In experiments on BaO2 (I4/mmm), the volume is 16.33 Å³/atom (diffraction). Calculations on BaO2 [Immm, No. 71] with MACE-MPA-0 (machine-learned potential) yield a volume of 18.7 Å^3/atom.

Calculations on Li3RuO4 [P2/c, No. 13] with r2SCAN yield a largest local spin magnetic moment μ_spin of 1.634 Bohr magnetons.

Calculations on the complex formed by Ga replacing Zr and Ca replacing Zr in monoclinic ZrO2 with HSE06 (remark: a level of Ca_Zr–Ga_Zr may be missing) yield a spin magnetic moment in the -3 charge state of 0 Bohr magnetons.

With r2SCAN, we obtain for W5O12F2 [Cmmm, No. 65] a volume of 13.9 Å^3/atom.

With r²SCAN+U, scaled to measurement, we obtain for MgZn4S5 [Pmn21] (ion: Mn2+) a Mn²⁺ emission energy (r2SCAN+U) of 1.79 eV.

Calculations on Mg4NbS4O [Cm, No. 8] with PBEsol yield an E_f of -1.35 eV per atom.

Calculations on a neutral Ge monovacancy in Zn2GeTe4 [I-42m, No. 121] with r²SCAN+rVV10 yield a vacancy-induced change in total magnetic moment of 0.00 Bohr magnetons.

With r2SCAN, we obtain for Nb4AlSnC2 [P-6m2, No. 187] an average interband contribution to Im(ε) in the 800–2500 nm range of 33.

Calculations on antifluorite Mg2Pb with r2SCAN yield an E(VB) − E(VB−1) of 0.00 eV.

With r²SCAN+SOC, we obtain for MgTlF3 [Pm-3m, No. 221] (at 2 GPa) a computed band gap Eg of 4.37 eV.

Calculations on amorphous As17Ge42Sb10Te31 with r²SCAN with HSE06's shift (remark: a learned potential made the glass; this method failed a lab check: Tauc gap, between like materials) yield a computed E_Tauc of 0.322 eV.

With r²SCAN with HSE06 band edges, we obtain for a native O interstitial in CaGeO3 wollastonite a charge-state transition level (2+/1+) referenced to the VBM of 1.06 eV, a charge-state transition level (2+/1+) under the CBM of 4.36 eV, a charge-state transition level (1+/0) referenced to the VBM of 1.66 eV, a charge-state transition level (1+/0) under the CBM of 3.76 eV, a charge-state transition level (0/2-) referenced to the VBM of 2.74 eV and a charge-state transition level (0/2-) under the CBM of 2.68 eV.

With r2SCAN, we obtain for Y2O2Se [P-3m1, No. 164] (under uniaxial strain of -1% in the [11-20] direction) a frequency of the lowest Γ-point optical mode (negative values denote imaginary frequencies) of 139.0 cm⁻¹, a κl,avg (300 K) of 15.45 W/m-K, a basal-plane (⊥ c) lattice thermal conductivity at T = 300 K of 16.28 W/m-K, a κL along the c axis at 300 K of 13.78 W/m-K and an average lattice thermal conductivity of the isotopically pure crystal at 300 K of 16.12 W/m-K.

Calculations on SiH2Se [Pnna, No. 52] with r²SCAN+rVV10 yield a hull distance of 7 meV atom⁻¹, a cohesive energy of the solid of 3.24 eV per atom and a ρ of 2.51 g/cm^3.

With r²SCAN+U+rVV10, we obtain for CsNaV2Cl8 [R-3] a me* (∥ ab) of 10 m_e and an electron effective mass me* along the c direction of 15 m_e.

With PBEsol, we obtain for neutral Li at an interstitial site in Sr2TiCrO6 [Fm-3m, No. 225] (40-atom host supercell) a density of electronic states g(E) within roughly 0.4 eV on either side of the Fermi level of 0.265 states/eV per atom, a spin polarization around the Fermi energy of 98.03 %, a total magnetic moment per cell of 9 Bohr magnetons and a largest local spin magnetic moment μ_spin of 1.802 Bohr magnetons.

Experimentally, Ba2BiTaO6 (R-3) has a band gap of 3.2 eV (film, 40 nm, optical absorption). With HSE06, we obtain for cubic Ba2BiTaO6 a computed smallest direct gap of 3.72 eV, a computed band gap in the presence of spin-orbit coupling of 2.98 eV and a computed lowest direct energy gap with spin–orbit effects of 2.98 eV.

Calculations on ZnScRhO4 [Imma, No. 74] (at T = 300 K) with r2SCAN yield an upper cut-off frequency enclosing 50% of the integrated spectral thermal conductivity κ(ω) of 67 cm⁻¹ and an upper cut-off frequency enclosing 90% of the integrated spectral thermal conductivity κ(ω) of 202 cm⁻¹.

With r2SCAN, we obtain for La3IrAl3Ge2 [P-62m, No. 189] a plasma energy of 2.44 eV, a r.m.s. Fermi speed of 4.34 ×10⁵ m/s, an interconnect figure of merit ρλ of 36.6 ×10⁻¹⁶ Ω m², a minimum plasma frequency of 2.17 eV, a plasma frequency along the direction where it is highest of 2.91 eV and a ρλ product along the best axis of 23.5 ×10⁻¹⁶ Ω m².

With HSE06, we obtain for La7Ta3W4O30 [P-1, No. 2] a computed smallest direct gap of 4.95 eV, a computed band gap in the presence of spin-orbit coupling of 4.85 eV and a computed lowest direct energy gap with spin–orbit effects of 4.87 eV.

With r2SCAN, we obtain for the (110) surface plane of TiNb2Cu [P4/nmm, No. 129] a specific surface energy of 2.05 J m-2.

Calculations on UCoAl4 [P-62m] with r2SCAN yield a ρ of 6.81 g/cm^3.

Calculations on SrEu2NpO6 [C2/m] with r²SCAN+U yield a plasma energy of 0.21 eV, a r.m.s. Fermi speed of 0.14 ×10⁵ m/s, an interconnect figure of merit ρλ of 169 ×10⁻¹⁶ Ω m², a minimum plasma frequency of 0.16 eV, a plasma frequency along the direction where it is highest of 0.26 eV and a ρλ product along the best axis of 118 ×10⁻¹⁶ Ω m².

With r²SCAN+rVV10, we obtain for C10H6I2 [Cc, No. 9] a G of 3.9 GPa, a modulus of elasticity in tension of 10.5 GPa, a negative ratio of transverse to axial strain of 0.35, a ρ of 2.61 g/cm^3, a hydrostatic bulk modulus of 11.3 GPa and a universal elastic anisotropy (AU) of 13.